HSE06@PBE predicts that LiO3Cl [P21/m] has a computed band gap of 6.7 eV.
GW (G0W0 from PBE) gives AlBN2 [P-4m2] a computed band gap of 4.5 eV.
DFT-PBE predicts that TbRuB2 [Pnma, No. 62] (remark: 4f levels left out) has a computed band gap of 0.0 eV.
G0W0 with spin-orbit coupling gives Sr3In2As4 [C2/c, No. 15] a computed band gap of 1.4 eV.
hybrid DFT (HSE06) gives Pb2InNbO6 [Amm2, No. 38] a computed band gap of 4.0 eV.
hybrid DFT (HSE06) gives Ga5N2PAs2 [Cm, No. 8] a computed band gap of 0.0 eV.
HSE06 with spin-orbit coupling predicts that CsSbS2 [C2/c] has a computed band gap of 2.5 eV.
PBE0 predicts that B1 CsCl has a computed band gap of 7.0 eV. Experiment gives CsCl (Pm-3m) a band gap of 8.3 eV.
hybrid DFT (HSE06) gives SrCa2BN3 [P4/mmm, No. 123] a computed band gap of 0.9 eV.
r²SCANh gives ScAlO3 perovskite a computed band gap of 6.2 eV.
hybrid DFT (HSE06) predicts that GeH3Br [Cmc21, No. 36] has a computed band gap of 5.3 eV.
DD-r²SCANH with spin-orbit coupling gives orthorhombic perovskite SrHfO3 [Pnma, No. 62] a computed band gap of 6.9 eV. Experiment gives SrHfO3 (Pnma) a band gap of 6.1 eV (film, spectroscopic ellipsometry).
DFT (r2SCAN) predicts that KAuF6 [R-3m, No. 166] has a computed band gap of 2.6 eV.
evGW0 gives HfZrN2S [P3m1, No. 156] a computed band gap of 1.7 eV.
hybrid DFT (HSE06) gives Ga11P9Se2S [I212121, No. 24] a computed band gap of 2.4 eV.
PBE0@PBE predicts that hexagonal La2O3 [P-3m1] (-1.2% uniaxial strain along [0001]) has a computed band gap of 6.4 eV. As measured, unstrained La2O3 (P-3m1) has a band gap of 6.0 eV (approximate).
DFT (r2SCAN) predicts that Pu3Pb [Pm-3m] has a computed band gap of 0.0 eV.
r²SCAN+U predicts that Sr2CrMoO6 [C2/m, No. 12] has a computed band gap of 0.8 eV.
RPBE predicts that SnW3O8 [Immm, No. 71] has a computed band gap of 0.0 eV.
hybrid DFT (HSE06) predicts that LiBa2GaS4 [P21/m, No. 11] has a computed band gap of 3.1 eV. Experiment gives it a band gap of 3.54 eV (diffuse reflectance).
vdW-DF-cx predicts that vacancy-ordered double perovskite Rb2SnBr6 [Fm-3m, No. 225] has a computed band gap of 1.1 eV.
r²SCAN+rVV10 gives K2SiO3 [Cmcm, No. 63] a computed band gap of 4.5 eV.
DFT (r2SCAN) predicts that BeSiO3 [Pbcm, No. 57] has a computed band gap of 6.4 eV.
DFT-PBE predicts that HB3O5 [P21] has a computed band gap of 7.4 eV.